Calculated properties

| compound | symmetry | system | functional | result | measured |
|---|---|---|---|---|---|
| MgAg5Sb | P4/mmm | - | r2SCAN | energy above the ground-state hull 146 meV atom⁻¹; atomization energy per atom 2.63 eV/atom; N(E_F) 0.38 per eV per atom; bare electronic specific heat coefficient γ 6.37 mJ/(mol K²); theoretical density 8.18 g/cm³; formation energy with SOC 0.023 eV/atom | - |
| Hf3Ru6In2Ga | Immm | - | PBEsol+DMFT | γ 32.30 mJ/(mol K²) | - |
| HfTaNbIr | F-43m | - | PBEsol+DMFT | γ 8.820 mJ/(mol K²) | - |
| Pd3Ge | Immm | - | r2SCAN | energy above the ground-state hull 88 meV atom⁻¹; atomization energy per atom 4.40 eV/atom; N(E_F) 0.44 per eV per atom; bare electronic specific heat coefficient γ 4.12 mJ/(mol K²); theoretical density 10.87 g/cm³ | - |
| Ca2CuF8 | C2/m | (010)-plane biaxial strain: +3% | PBEsol+DMFT | γ 46.51 mJ/(mol K²) | - |
| CePr3N4 | Cmmm | - | r2SCAN | energy above the ground-state hull 9 meV atom⁻¹; N(E_F) 0.55 per eV per atom; bare electronic specific heat coefficient γ 10.40 mJ/(mol K²); theoretical density 7.44 g/cm³; total magnetization excluding the 4f moments of praseodymium 0.49 μB per formula unit | - |
| Sc4MnPt5 | P4/mmm | - | r2SCAN | energy above the ground-state hull 26 meV atom⁻¹; atomization energy per atom 5.96 eV/atom; N(E_F) 0.46 per eV per atom; bare electronic specific heat coefficient γ 10.9 mJ/(mol K²); theoretical density 11.69 g/cm³; formation energy with SOC -1.157 eV/atom | - |
| CaMn4S8 | R-3m | - | r2SCAN | energy above the ground-state hull 98 meV atom⁻¹; atomization energy per atom 3.97 eV/atom; N(E_F) 0.31 per eV per atom; bare electronic specific heat coefficient γ 9.4 mJ/(mol K²); theoretical density 3.23 g/cm³ | - |
| NbGe2 | I4/mmm | - | PBEsol+DMFT | γ 2.289 mJ/(mol K²) | NbGe2 (P6222): Sommerfeld coefficient = 7.35 mJ/(mol K²) (by heat capacity, on a single crystal) |
| La5Pt6 | Cmmm | - | r2SCAN | energy above the ground-state hull 14 meV atom⁻¹; atomization energy per atom 6.12 eV/atom; N(E_F) 0.66 per eV per atom; bare electronic specific heat coefficient γ 17.1 mJ/(mol K²); theoretical density 11.37 g/cm³; formation energy with SOC -1.187 eV/atom | - |
| Ag3NpI2Br6 | C2/m | - | r2SCAN+U | energy above the ground-state hull 36 meV atom⁻¹; N(E_F) 0.48 per eV per atom; bare electronic specific heat coefficient γ 13.4 mJ/(mol K²); theoretical density 5.62 g/cm³; DOS at E_F with SOC 0.56 per eV per atom | - |
| PuRe2SiC | Cmcm | - | r2SCAN | energy above the ground-state hull 0.0 meV atom⁻¹; atomization energy per atom 6.54 eV/atom; N(E_F) 0.62 per eV per atom; bare electronic specific heat coefficient γ 7.35 mJ/(mol K²); theoretical density 13.88 g/cm³; formation energy with SOC -0.414 eV/atom | - |
| Mn2Ti2CSi2 | I4/mmm | - | PBEsol+DMFT | γ 34.839 mJ/(mol K²) | - |
| SrMgAu2Si2 | P-3m1 | - | r2SCAN | energy above the ground-state hull 64 meV atom⁻¹; atomization energy per atom 3.80 eV/atom; N(E_F) 0.35 per eV per atom; bare electronic specific heat coefficient γ 4.98 mJ/(mol K²); theoretical density 7.67 g/cm³; formation energy with SOC -0.545 eV/atom | - |
| ScPd4Ag3 | I4/mmm | - | r2SCAN | energy above the ground-state hull 62 meV atom⁻¹; atomization energy per atom 4.04 eV/atom; N(E_F) 0.36 per eV per atom; bare electronic specific heat coefficient γ 6.80 mJ/(mol K²); theoretical density 10.17 g/cm³ | - |
| SrIr2GeAs | I4mm | - | r2SCAN | energy above the ground-state hull 26 meV atom⁻¹; atomization energy per atom 5.26 eV/atom; N(E_F) 0.34 per eV per atom; bare electronic specific heat coefficient γ 4.05 mJ/(mol K²); theoretical density 10.29 g/cm³; formation energy with SOC -0.674 eV/atom | - |